Calculated properties

Task: estimate the DFT-r2SCAN result for monoclinic GaPtSc2 (P21/m).
Answer: K_0 94 GPa

Task: estimate the DFT-r2SCAN result for tetragonal Ti6C2N (P42/mnm).
Answer: ρ_calc 4.68 g cm⁻³, energy relative to competing phases 4 meV/atom, atomization energy per atom 6.33 eV/atom and DOS at the Fermi level 0.57 per eV per atom

Q: What does DFT-r2SCAN give for the triclinic Ba3Te4O11(001) surface (P-1) (top layer O (out of BaO3), then Te, BaO2 (out of BaO3) and O, from the bulk band edges)?
A: The surface electron affinity χ is 1.52 eV.

Q: What does DFT-r2SCAN give for cubic PdRhSc2 (Fm-3m)?
A: The lowest optical phonon frequency at Γ (imaginary shown as negative) is 110.3 cm-1, the dimensionless electron–phonon coupling λ_el-ph is 0.212 and the 300 K electron mean free path is 14.47 nm.

Task: estimate the r2SCAN+rVV10 result for triclinic PdLiH2F8 (P-1).
Answer: NN H–F separation 0.95 angstrom, NN Pd–F separation 1.85 angstrom and NN Li–F separation 1.93 angstrom

Q: What does DFT-r2SCAN give for Y4CuSe3 (I4/mmm)?
A: The NN Y–Cu separation is 2.81 angstrom and the NN Y–Se separation is 2.87 angstrom.

Q: What does r2SCAN+rVV10 give for tetragonal AlCa2O3Cl (P4/nmm)?
A: The V/N is 13.4 Å³/atom.

Q: What does DFT-r2SCAN give for GdYO2Te (I4mm)?
A: The net magnetization is 0.00 Bohr magnetons per atom.

Q: What does r2SCAN with the gap of HSE06, with independent particles give for monoclinic BiGd3O3 (C2/m)?
A: The imaginary part of the film's refractive index at 365 nm is 1.43 and the n_film(365 nm) is 2.77.

Q: What does r2SCAN + spin-orbit coupling give for hole-type charge carriers in monoclinic Ba2CaP2O8 (C2/m) (remark: The holes are so heavy that they may hop rather than move in bands, which the calculation assumes)?
A: The thermoelectric power (TEP) at 300 K with doping of 1e+18 per cubic centimetre is 738 μV/K, the thermoelectric power (TEP) at 300 K with doping of 1e+19 per cubic centimetre is 540 μV/K, the thermoelectric power (TEP) at 300 K with doping of 1e+20 per cubic centimetre is 344 μV/K and the thermoelectric power (TEP) at 300 K with doping of 1e+21 per cubic centimetre is 159 μV/K.

Task: estimate the DFT-r2SCAN result for orthorhombic MoMg3P4 (Pmn21) (+1% axial strain along [100] at fixed cross-section).
Answer: elastic strain energy 0.609 meV/atom and stress along the uniaxial loading direction (positive for tension) 0.836 GPa

Q: What does DFT-HSE06 give for triclinic titanium(IV) fluoride (TiF4) (P-1)?
A: The electronic contribution to the dielectric constant is 2.32, the index of refraction (n) is 1.52, the linear birefringence is 0.104, the sub-bandgap reflectance is 0.043 and the electronic polarizability is 4.67 Å³ per formula unit.

Q: What does DFT-r2SCAN give for tetragonal InPd5S (P4/mmm)?
A: The ε_1 at 633 nm is -6.3 and the optical dielectric constant (imaginary part, 633 nm) is 20.

Q: What does r2SCAN with HSE06 band edges give for a dysprosium-on-zinc substitution (Dy_Zn) in monoclinic RbZn4B3O9 (P2/c) (4g site at (0.21, 0.33, 0.56), under growth conditions most favorable to the defect)?
A: The ΔH_f (E_F = E_VBM + E_g/2) is 0.95 eV.

Task: estimate the DFT-HSE06 result for SrLa3NiCoO8 (Pm).
Answer: computed minimum direct band gap 2.26 eV

Q: What does DFT-r2SCAN give for trigonal SnLaSbO6 (P312) (for T = 300 K)?
A: The ω at 50% κ_ph accumulation (100 nm grains) is 80 cm-1 and the ω at 90% κ_ph accumulation (100 nm grains) is 271 cm-1.

Q: What does DFT-r2SCAN give for Ca2Rh4InSb3 (P-4m2)?
A: The occupation n_4d per Rh atom is 8.6, the centroid of the occupied Rh 4d PDOS (E_F = 0) is -2.57 eV, the occupation n_5s per In atom is 1.2, the centroid of the occupied In 5s PDOS (E_F = 0) is -6.09 eV, the occupation n_5p per In atom is 2.2 and the occupation n_5s per Sb atom is 1.6.

Q: What does r2SCAN+rVV10 give for monoclinic YPSe3 (P21/c)?
A: The ρ_calc is 4.77 g cm⁻³, the energy relative to competing phases is 101 meV/atom and the atomization energy per atom is 4.25 eV/atom.

Q: What does DFT-r2SCAN give for monoclinic IrBaLiF6 (P21/c)?
A: The E_form is -2.83 eV/atom.

Task: estimate the DFT-r2SCAN result for NbVS2 (Pnma).
Answer: E_form -1.09 eV/atom

Q: What does PBEsol+SOC give for tetragonal RuCuCe2Si2 (P-4m2) (remark: doubtful: the run may have ended in a false, metastable or unconverged electronic or spin state)?
A: The near-Fermi-level density of states (DOS, window half-width ≈ 0.2 eV) is 2.171 states/eV per atom, the max. atomic spin moment m_s is 0.475 μB and the max. abs. orbital moment on a single atom is 0.263 μB.

Experiment gives TiPd2Sn (Fm-3m) a = 6.335 Å (cubic MnCu2Al-type full Heusler, 300 K, powder XRD).
Task: estimate the DFT-r2SCAN result for Heusler TiPd2Sn (Fm-3m).
Answer: lattice parameter a 6.426 angstrom, ρ_calc 9.499 g cm⁻³ and mean nearest-neighbor separation 2.782 angstrom

Q: What does DFT-r2SCAN give for Mn4Fe8NiPt (C2)?
A: The computed bandgap energy is 0.00 eV.

Task: estimate the DFT-r2SCAN result for Y2AgS (Cmcm).
Answer: NN Y–S separation 2.72 angstrom and Ag–Ag nearest-neighbor distance 2.81 angstrom

Task: estimate the DFT-r2SCAN result for ScZrCo2 (P4/mmm).
Answer: net magnetization 0.30 Bohr magnetons per atom

Task: estimate the r2SCAN+rVV10 result for non-crystalline 41.8Ta2O5–58.2HfO2 (mol%) (remark: a learned potential made the glass).
Answer: density d 8.14 g cm⁻³

Measurements on CoAs3 (Im-3) find a = 8.206 Å (skutterudite, 298 K).
Q: What does r2SCAN0 give for skutterudite cobalt triarsenide?
A: The lattice parameter a is 8.146 angstrom.

Task: estimate the DFT-r2SCAN result for tetragonal GaPd4La2Ge3 (P-4m2).
Answer: magnitude of C_Q(Ga) 22.2 MHz and Ga NQR frequency ν_NQR (highest line) 11.1 MHz

Q: What does r2SCAN with HSE06 band edges give for an aluminum-on-zinc substitution (Al_Zn) in monoclinic Nb2ZrZnO8 (P2) (remark: further charges may be stable)?
A: The no-phonon line energy for hole trapping by the defect in charge state 0 is 4.11 eV, the E_rel (h⁺ capture at q = 0) is 0.80 eV, the avg. phonon energy (h⁺ capture at q = 0) is 81 meV, the lower bound on the HR factor for hole capture at charge 0 is 9.8, the ΔE_b (classical, nonradiative hole capture, q = 0) is 3.45 eV and the vertical emission energy for radiative hole capture by the 0 state is 3.31 eV.

Task: estimate the DFT-r2SCAN result for rhombohedral CuNi2Co (R-3m).
Answer: V/N 10.8 Å³/atom

Task: estimate the DFT-r2SCAN result for triclinic SrGa2Se4O12 (P-1).
Answer: ⟨q_Bader⟩(Sr) 1.72 e, ⟨q_Bader⟩(Ga) 2.06 e, ⟨q_Bader⟩(Se) 2.08 e and ⟨q_Bader⟩(O) -1.18 e

Q: What does DFT-r2SCAN give for orthorhombic Ru6TiSc5 (Immm)?
A: The average interband contribution to Im(ε) in the 800–2500 nm range is 10.